DFT results

At the r2SCAN level, orthorhombic CuPtSbS₂ (Cmc2₁) shows an elastic constant C11 of 163 GPa, an elastic constant C12 of 86.5 GPa, an elastic constant C13 of 59.7 GPa, an elastic constant C22 of 155 GPa, an elastic constant C23 of 62.0 GPa and an elastic constant C33 of 215 GPa.
At the r²SCAN+rVV10 level, hexagonal LaHICl (P6₃mc) (at 600 K) shows a phonon thermal conductivity in the a direction inside one 100 nm grain of 2.9 W/(m K), a lattice thermal conductivity along the b axis within a single 100 nm grain of 2.9 W/(m K) and an intragrain lattice thermal conductivity along c for a grain size of 100 nm of 0.33 W/(m K).
According to r2SCAN, Ba2Ag3In6 (P-62m) has a mean atomic volume of 27.8 A^3/atom.
At the PET-OMAD-S (machine-learned potential) level, monoclinic Sb₄AlN₃As₂ (Cm) (remark: without LO-TO splitting) shows a highest-frequency Γ mode without LO–TO splitting of 752 1/cm.
At the PBE0 level, trigonal Ba₃Bi₂TeO₉ (P3̄c1) (on the r2SCAN structure) shows a theoretical smallest valence-to-conduction band separation at the same k-point of 3.95 eV.
According to r²SCAN+U, monoclinic Ag₂Ni₃F₈ (C2/m) has a theoretical VBM–CBM gap of 2.53 eV.
At the r²SCAN+rVV10 level, SrBi2O4 (C2/m) shows an electron effective mass m* of 0.49 m₀.
According to HSE06, C16H18Br2N2Zn (P21/m) has a theoretical smallest valence-to-conduction band separation at the same k-point of 2.70 eV and a theoretical energy gap including spin-orbit interaction of 2.66 eV.
According to r²SCAN with HSE06 band edges, Hf_Ta in orthorhombic Ta₃N₅ (Cmcm) (site 4c at 0 0.2 0.25) has a transition level ε(-/3+) measured from the VBM of 0.65 eV and a transition level ε(-/3+) measured down from the CBM of 1.58 eV.
According to SevenNet-0+D3(BJ) (machine-learned potential), dimorphite (As₄S₃) (-1% biaxial strain in the (001) plane) (remark: doubtful: it relaxed to a cell whose proportions differ from the given one's by over 8%) has a mean atomic volume of 24.0 A^3/atom. As measured, unstrained As4S3 (Pnma) has a volume of 26.28 Å³/atom (diffraction).
At the HSE06 level, Zn2As2O7 (C2/c) shows a theoretical VBM–CBM gap of 4.18 eV.
At the r2SCAN level, monoclinic Nb₂CoAl₄ (Cm) shows a DOS near EF (about ±0.2 eV) of 0.401 states/eV per atom, a spin polarisation near the Fermi level of -3.20 % and a maximum site-projected spin moment of 1.496 μB.